Simulation summary

| crystal | space group | system | functional | surface ionisation energy [eV] | experimental value |
|---|---|---|---|---|---|
| CuAu-type In0.5Ga0.5As(100) | - | InAs termination above GaAs, from the bulk band edges | r²SCAN+rVV10 | 4.92 | - |
| NbMg2LaN4(010) | Pmn21 | Mg2N2 termination above N, from the bulk band edges | HSE06 | 5.33 | - |
| Ba2NbN3 | C2/c | (010) surface, ending in 2 Ba over 2 N, 2 Ba and 2 N, from the bulk band edges | HSE06 | 2.66 | - |
| ordered In0.25Ga0.75Sb(100) | P-43m | a half layer of Ga termination above 2 Sb, from the bulk band edges | r²SCAN+rVV10 | 4.49 | - |
| CuN2H6Br(010) | C2/c | 2 H termination above H2Br, from the bulk band edges | r²SCAN+rVV10 | 3.88 | - |
| ordered CsCl0.75Br0.25(100) | I4/mmm | 10.5 Å film | HLE17 | 6.84 | - |
| Al2Ga2InSb5(20-1) | C2 | - | r²SCAN+rVV10 | 4.87 | - |
| spinel Co3S4(100) | - | a half layer of Co termination above 2 S, from the bulk band edges | r²SCAN | 5.77 | - |
| Hf3GeO8(001) | I-42m | 2 O termination above HfGe, from the bulk band edges | HSE06 | 8.75 | - |
| EuCl2(001) | Pnma | Cl termination above Eu, Cl and Cl, from the bulk band edges | r²SCAN+rVV10 | 2.91 | - |
| FeBF5(001) | C2/c | a half layer of Fe termination above F, from the bulk band edges | r²SCAN+U | 6.79 | - |
| alacranite (As8S9) | P2/c | (110) surface plane | r²SCAN+rVV10 | 5.87 | - |
| BaSi2O4(OH)2·2H2O(010) | P21/c | H (out of OH) termination above O, H, O (out of OH) and H, from the bulk band edges | HSE06 | 7.76 | - |
| ZnCd2SeTe2(100) | I-4m2 | 6.6 Å film | HSE06 | 5.74 | - |
| AuPO4(001) | P4/n | - | r²SCAN+D4 | 7.90 | - |
| ordered Hf0.5Zr0.5O2(010) | P21/c | 2 O termination above HfZr, from the bulk band edges | HSE06 | 8.61 | - |
| K9Fe2S7 | P213 | (100) surface, ending in K over KS, from the bulk band edges | r²SCAN+rVV10 | 2.96 | - |
| GdTlTe2(10-14) | R-3m | Te termination above TlGd, from the bulk band edges | r²SCAN+rVV10 | 4.07 | - |
| InAl3P3Sb | R3m | (11-20) surface, 6.1 Å film | optPBE-vdW | 5.30 | - |
| Cr2Ba2CsF11(001) | I4/mmm | CsF termination above Cr, from the bulk band edges | r²SCAN+U | 5.74 | - |
| Al2GaIn2As5(100) | C2 | 13.9 Å film | r²SCAN | 4.82 | - |
| SrLaO4(110) | Cm | Sr termination above O, from the bulk band edges | HSE06 | 3.89 | - |
| Th2O9P2(201) | Cmce | O (out of ThO) termination above a half layer of O, OP, Th (out of ThO) and O, from the bulk band edges | HSE06 | 8.51 | - |
| huntite (CaMg3C4O12) | - | (11-23) surface plane, a half layer of O termination above a half layer of C, Ca, a half layer of O, O, O, a half layer of Mg, C, 2 O, 2 O (out of 3 O) and Mg, from the bulk band edges | r²SCAN | 6.98 | - |
| VMnCs2Se4(001) | P4222 | - | r²SCAN+rVV10 | 1.85 | - |
| SrLa2Ta2N6 | I4/mmm | (001) surface, ending in N over La, from the bulk band edges | HSE06 | 3.42 | - |
| Al2CoO4(100) | Fd-3m | a half layer of Co termination above 2 O, from the bulk band edges | r²SCAN+U | 5.64 | - |
| Ba5Sb2OSe(001) | P4/mmm | Ba termination above Sb, from the bulk band edges | r²SCAN+rVV10 | 3.16 | - |
| InGeI3 | Cmcm | (110) surface, 12.4 Å film | r²SCAN | 5.76 | - |
| MnTe | F-43m | (110) surface | r²SCAN | 5.78 | MnTe (P63mc): surface ionisation energy = 5 eV (film, UPS work function plus XPS valence-band maximum) |
| SiP2Se6(0001) | R3 | 3 Se termination above P, from the bulk band edges | HSE06 | 6.24 | - |
| NiSeO4(001) | Cmcm | a half layer of Ni termination above O, from the bulk band edges | HSE06 | 7.76 | - |